Simulation summary

When AlWCN in #156 is calculated with PET-MAD-S 1.6 (machine-learned potential), the lowest optical phonon frequency at Γ (imaginary shown as negative) is 160.3 cm^-1.
We ran PBEsol on NbSiC2 in P-4m2 and found that its lowest optical phonon frequency at Γ (imaginary shown as negative) is 188.3 cm^-1.
We ran BLYP on PbZnS2 in #115 and found that its lowest optical phonon frequency at Γ (imaginary shown as negative) is 60.25 cm^-1.
We ran PBEsol on rock-salt LiCl in Fm-3m (+3.6% biaxial strain in the (001) plane) and found that its lowest optical phonon frequency at Γ (imaginary shown as negative) is 125.4 cm^-1.
We ran r2SCAN on rock-salt NbC in Fm-3m (+0.8% biaxial strain in the (111) plane) and found that its lowest optical phonon frequency at Γ (imaginary shown as negative) is 498.3 cm^-1.
We ran PBEsol on CaMg2Bi2 in #164 and found that its lowest optical phonon frequency at Γ (imaginary shown as negative) is 57.81 cm^-1, its direction-averaged lattice contribution to the thermal conductivity at room temperature is 3.833 W/(m K), its 300 K lattice thermal conductivity (LTC) transverse to the c axis is 3.747 W/(m K), its c-axis phonon thermal conductivity κph at room temperature is 4.005 W/(m K) and its orientation-averaged phonon thermal conductivity at room temperature for isotopically pure material is 3.851 W/(m K). Experiment gives it a thermal conductivity of 2.91 W/(m K) (polycrystal, 295 K, less the electrons' part, measured total less Wiedemann-Franz electronic part) and a thermal conductivity of 2.9 W/(m K) (polycrystal, 302 K, less the electrons' part).
We ran PBE+D2 on L12 ScAl3 in #221 and found that its lowest optical phonon frequency at Γ (imaginary shown as negative) is 214.1 cm^-1.
We ran PBEsol on AlBPSb in #156 (P = 3 GPa) and found that its lowest optical phonon frequency at Γ (imaginary shown as negative) is 78.03 cm^-1, its direction-averaged lattice contribution to the thermal conductivity at room temperature is 77.92 W/(m K), its 300 K lattice thermal conductivity (LTC) transverse to the c axis is 90.84 W/(m K), its c-axis phonon thermal conductivity κph at room temperature is 52.09 W/(m K) and its orientation-averaged phonon thermal conductivity at room temperature for isotopically pure material is 80.70 W/(m K).
When WTiN in Pmn21 is calculated with r2SCAN, the lowest optical phonon frequency at Γ (imaginary shown as negative) is 128.2 cm^-1.
When BiGaN2 in #115 is calculated with PBEsol, the lowest optical phonon frequency at Γ (imaginary shown as negative) is 117.9 cm^-1.
We ran PBEsol on Mg2Ni3N in #166 and found that its lowest optical phonon frequency at Γ (imaginary shown as negative) is -317.6 cm^-1.
When cubic CdF2 ([001] axis strained uniaxially by -2%) is calculated with PBEsol, the lowest optical phonon frequency at Γ (imaginary shown as negative) is 219.9 cm^-1, the direction-averaged lattice contribution to the thermal conductivity at room temperature is 4.070 W/(m K), the 300 K lattice thermal conductivity (LTC) transverse to the c axis is 4.035 W/(m K), the c-axis phonon thermal conductivity κph at room temperature is 4.139 W/(m K) and the orientation-averaged phonon thermal conductivity at room temperature for isotopically pure material is 4.080 W/(m K). In experiments on unstrained CdF2 (Fm-3m), the thermal conductivity is 4.4 W/(m K) (300 K, steady-state longitudinal heat flow) and the thermal conductivity is 4.3 W/(m K) (300 K).
We ran LDA on GaCuS2 in #156 and found that its lowest optical phonon frequency at Γ (imaginary shown as negative) is 73.17 cm^-1.
We ran PET-OMat-S (machine-learned potential) on TaNbC2 in #187 and found that its lowest optical phonon frequency at Γ (imaginary shown as negative) is 183.5 cm^-1.
We ran PBEsol on Ga2AlSb3 in #119 and found that its lowest optical phonon frequency at Γ (imaginary shown as negative) is 48.31 cm^-1, its direction-averaged lattice contribution to the thermal conductivity at room temperature is 28.02 W/(m K), its 300 K lattice thermal conductivity (LTC) transverse to the c axis is 31.02 W/(m K) and its orientation-averaged phonon thermal conductivity at room temperature for isotopically pure material is 28.67 W/(m K).
When hcp Ti (+1.6% biaxial strain in (0001), no Poisson relaxation) is calculated with MEAM (force field), the lowest optical phonon frequency at Γ (imaginary shown as negative) is 169.9 cm^-1.
We ran PBE+D3(BJ) on Ga4Te2SeS in #156 and found that its lowest optical phonon frequency at Γ (imaginary shown as negative) is 21.75 cm^-1.
We ran PET-OMat-S+D3(BJ) (machine-learned potential) on MoSTe in #160 ([1-100] axis strained uniaxially by +2%) and found that its lowest optical phonon frequency at Γ (imaginary shown as negative) is 164.6 cm^-1.
We ran r2SCAN on TiTaAl2 in #123 and found that its lowest optical phonon frequency at Γ (imaginary shown as negative) is 137.7 cm^-1, its 300 K lattice-scattering resistivity in the basal plane is 13.71 μΩ·cm, its 300 K lattice-scattering resistivity along c is 15.96 μΩ·cm, its electron-phonon coupling strength λ is 0.349 and its electron mean free path at room temperature is 8.158 nm.
When wurtzite ZnS in #186 (+1.5% (0001) biaxial strain) is calculated with Stillinger-Weber (force field), the lowest optical phonon frequency at Γ (imaginary shown as negative) is 87.26 cm^-1.
We ran PBEsol on tetragonal rutile SnO2 (-3% (001) biaxial strain) and found that its lowest optical phonon frequency at Γ (imaginary shown as negative) is 64.88 cm^-1.
When K2NiF4-type Ba2SnO4 ([001] axis strained uniaxially by -0.8%) is calculated with PBEsol, the lowest optical phonon frequency at Γ (imaginary shown as negative) is 87.09 cm^-1, the direction-averaged lattice contribution to the thermal conductivity at room temperature is 4.459 W/(m K), the 300 K lattice thermal conductivity (LTC) transverse to the c axis is 4.647 W/(m K), the c-axis phonon thermal conductivity κph at room temperature is 4.083 W/(m K) and the orientation-averaged phonon thermal conductivity at room temperature for isotopically pure material is 4.476 W/(m K).
We ran PBEsol on Ba2NBr in #166 and found that its lowest optical phonon frequency at Γ (imaginary shown as negative) is 60.48 cm^-1.
We ran PBEsol on InAlP2 in #156 (at the lattice parameters of GaAlP2) (remark: doubtful) and found that its lowest optical phonon frequency at Γ (imaginary shown as negative) is 43.79 cm^-1.
When antifluorite Na2O is calculated with LDA, the lowest optical phonon frequency at Γ (imaginary shown as negative) is 255.4 cm^-1.
We ran PBEsol on parascandolaite (KMgF3) and found that its lowest optical phonon frequency at Γ (imaginary shown as negative) is 147.5 cm^-1, its direction-averaged lattice contribution to the thermal conductivity at room temperature is 6.115 W/(m K) and its orientation-averaged phonon thermal conductivity at room temperature for isotopically pure material is 6.164 W/(m K). Experimentally, KMgF3 (Pm-3m) has a thermal conductivity of 10 W/(m K) (295 K).
We ran PET-OMat-S (machine-learned potential) on HfPtSi in F-43m and found that its lowest optical phonon frequency at Γ (imaginary shown as negative) is 178.3 cm^-1, its direction-averaged lattice contribution to the thermal conductivity at room temperature is 22.84 W/(m K) and its orientation-averaged phonon thermal conductivity at room temperature for isotopically pure material is 23.47 W/(m K).
We ran rigid-ion Morse (force field) on MgZnO2 in #166 ([1-100] axis strained uniaxially by -1.6%) and found that its lowest optical phonon frequency at Γ (imaginary shown as negative) is 193.1 cm^-1.
We ran GFN1-xTB (tight binding) on Al3P2As in #156 and found that its lowest optical phonon frequency at Γ (imaginary shown as negative) is 60.49 cm^-1.
We ran PBEsol on AlB2-type ZrB2 (-2.4% biaxial strain in (11-20), no Poisson relaxation) and found that its lowest optical phonon frequency at Γ (imaginary shown as negative) is 484.6 cm^-1, its electron-phonon coupling strength λ is 0.108 and its electron mean free path at room temperature is 59.60 nm.
We ran MEAM (force field) on Co3Fe2Ni in #25 and found that its lowest optical phonon frequency at Γ (imaginary shown as negative) is 64.07 cm^-1.
When TaNb2C3 in #164 is calculated with r2SCAN, the lowest optical phonon frequency at Γ (imaginary shown as negative) is 114.0 cm^-1.